Crystal & Space group & System & Theory & Remark & Result & experiment \\
\hline
Sc3Ru2IrAl3 & P-62m & - & r2SCAN & - & formation energy -0.73 eV per atom & - \\
Ag$_6$O$_4$Sr & Pnna, orthorhombic & at 300 K & r2SCAN & - & cubic forces at classical thermal displacements percent of harmonic 25; four phonon percent of heat carrying phonons scattering 24; tunnelling percent of conductivity 48 & - \\
CoMn$_6$Os$_2$ & C2/m, monoclinic & - & r2SCAN & the magnetic order is undecided & largest atomic moment 3.43 μB; magnetisation 0.00 T; size of the spin polarisation at Fermi level 0.00 %; lead of parallel spins over the best other order -152 meV per magnetic atom & - \\
C$_{26}$H$_{22}$Cu$_3$N$_8$O$_{10}$ & P$\bar{1}$, triclinic & - & r²SCAN+rVV10 & - & elastic constant (C45) -1.1 GPa; elastic constant (C46) -0.4 GPa; elastic constant (C56) -1.9 GPa & - \\
Zr4ZnC2S & P-6m2 & - & r2SCAN & - & mean interband ε2 from 800 to 2500 nm 28 & - \\
cubic AsGa & - & - & LAK & without LO-TO splitting & highest zone-center phonon frequency 263 cm⁻¹ & highest zone-centre phonon = 268.2 cm⁻¹ (far-infrared ellipsometry) \\
YAgZrS4 & Imma & (011) surface, ending in half a plane of Y over Ag, from the bulk band edges & HSE06 & - & surface ionization energy 4.58 eV & - \\
Ba$_2$O$_6$SnTa & Fm$\bar{3}$m, cubic & - & r2SCAN & - & lowest optical phonon at the zone centre (negative if imaginary) -81.05 cm⁻¹ & - \\
HfIr$_5$Nb$_4$ & P4/mmm, tetragonal & - & r2SCAN & - & nearest neighbours (Nb–Ir) 2.80 Å; nearest neighbours (Hf–Ir) 2.81 Å & - \\
Y4SiO8 & C2/m & - & HSE06 & - & calculated band gap 5.07 eV & - \\
EuRu2Si2 & I4/mmm & - & r2SCAN & - & elastic constant (C11) 243 GPa; elastic constant (C12) 94.5 GPa; elastic constant (C13) 62.3 GPa; elastic constant (C33) 140 GPa; elastic constant (C44) 72.0 GPa; elastic constant (C66) 113 GPa & - \\
CoNSr$_2$ & P4/mmm, tetragonal & - & r²SCAN+rVV10 & - & plasma frequency 1.72 eV; rms Fermi velocity 2.35 ×10⁵ m/s; resistivity times mean free path 41.1 ×10⁻¹⁶ Ω m²; lowest plasma frequency 1.60 eV; highest plasma frequency 1.78 eV; resistivity times mean free path along best axis 38.1 ×10⁻¹⁶ Ω m² & - \\
MgRhZn & Amm2, orthorhombic & - & r2SCAN & - & interband ε2 (3 eV) 9.9; interband ε2 (5 eV) 6.9 & - \\
Ba$_{4}$In$_{2}$Te$_{2}$Se$_{5}$ & P4/mbm, tetragonal & neodymium-on-indium substitution & r²SCAN+rVV10 with HSE06 band edges & further charges may be stable & unpaired electrons outside 4f shells (charge +1) 1; unpaired electrons outside 4f shells (charge 0) 0.00 & - \\
YCl & R-3m & - & r²SCAN+rVV10 & - & density 3.73 g/cm³ & - \\
CeNiO$_8$P$_2$ & P$\bar{3}$m1, trigonal & - & r²SCAN+U & - & electron mass (in the ab plane) 46 m_e & - \\
C8H5FO4 & P21/m & - & r²SCAN+rVV10 & - & hole mass (at 7° from the normal to the ab plane) 1.3 m_e; hole mass (at 7° from a) 9.7 m_e & - \\
Ba4ErRu3O12 & Cm & 99Ru Mössbauer spectroscopy & r2SCAN & - & mean isomer shift against Ru metal -0.11 mm/s & - \\
AgTeSe3 & C2/m & electrons & r²SCAN+SOC & The undoped crystal's own electrons and holes change the coefficient by 10 μV/K or more up to 10²⁰ per cm³ at 300 K, up to 10²⁰ at 600 K and up to 10²⁰ at 900 K, and the second set's often at heavier doping and lower temperature too. Those values hang on the overlap, and on giving electrons and holes the same relaxation time. r2SCAN can close a real gap. HSE06 gives these bands a gap of 0.16 eV & Seebeck coefficient at 600 K (doping 1e+18 per cm³) -35 μV/K; Seebeck coefficient at 600 K (doping 1e+19 per cm³) -39 μV/K; Seebeck coefficient at 600 K (doping 1e+20 per cm³) -66 μV/K; Seebeck coefficient at 600 K (doping 1e+21 per cm³) -40 μV/K & - \\
AsSe$_2$ & C2, monoclinic & - & r²SCAN+SOC & - & undoped Seebeck coefficient with scattering by density of states (600 K) 522 μV/K; undoped Seebeck coefficient with scattering by density of states (900 K) 352 μV/K & - \\
ClDyO$_3$Ti & C2/m, monoclinic & - & r2SCAN & - & mean Bader basin volume (Dy) 14.0 Å³; mean Bader basin volume (Ti) 7.0 Å³; mean Bader basin volume (O) 13.7 Å³; mean Bader basin volume (Cl) 27.1 Å³ & - \\
kesterite AgCuSe$_4$SnZn & - & - & r²SCAN+rVV10 & - & elastic constant (C11) 78.4 GPa; elastic constant (C12) 54.3 GPa; elastic constant (C13) 53.9 GPa; elastic constant (C33) 78.0 GPa; elastic constant (C44) 27.2 GPa; elastic constant (C66) 29.5 GPa & - \\
In$_4$Pt$_4$Y$_3$ & Immm, orthorhombic & - & r2SCAN & - & bulk modulus 112 GPa & - \\
GaNb$_3$O$_9$ & Pmc2$_1$, orthorhombic & CB electrons & r²SCAN+SOC & - & highest power factor over relaxation time (300 K) 12 ×10¹⁰ W/(m K² s); highest power factor over relaxation time (600 K) 25 ×10¹⁰ W/(m K² s); highest power factor over relaxation time (900 K) 32 ×10¹⁰ W/(m K² s) & - \\
Mg–Ga$_2$AsSb(001) interface & - & - & r²SCAN with HSE06 band edges & this method failed a lab check: a barrier's change between two contacts on one III–V crystal; this method failed a lab check: a barrier's change between two nitrides or other such compounds on Si or Ge & electron barrier -0.00127 eV; hole barrier 0.413 eV & - \\
Au(100)/Mn$_2$Au(001) interface & - & - & r²SCAN+rVV10 & - & work of separation 3.56 J/m²; shortest distance across 2.65 Å; contact potential 1.21 eV & - \\
AsCeO$_3$ & P2$_1$/m, monoclinic & - & r²SCAN+U & - & site moments (Ce) 0.96 μB & - \\
NaAgFeF6 & P42nm & - & r²SCAN+U & - & energy above hull 29 meV/atom; density 4.17 g/cm³ & - \\
In$_2$Mg$_6$Sr & P4/mmm, tetragonal & - & r2SCAN & - & unscreened plasma energy of free electrons 5.50 eV; least unscreened plasma energy over polarisations 5.33 eV; lowest plasmon 10.81 eV; plasmonic quality −ε1/ε2 at 633 nm 0.94; sunlight absorbed by an opaque piece 26 %; daylight through a 10 nm film 23 % & - \\
AuYb & Pnma, orthorhombic & - & r2SCAN & - & resistivity times mean free path along worst axis 25.2 ×10⁻¹⁶ Ω m² & - \\
half-Heusler MgNiSb & - & - & PBEsol & - & shear modulus 49 GPa; Young's modulus 125 GPa & - \\
NbGaAl4 & P6322 & spin-orbit: if heavy & linear response in r²SCAN & - & electron-phonon coupling λ 1.36 & - \\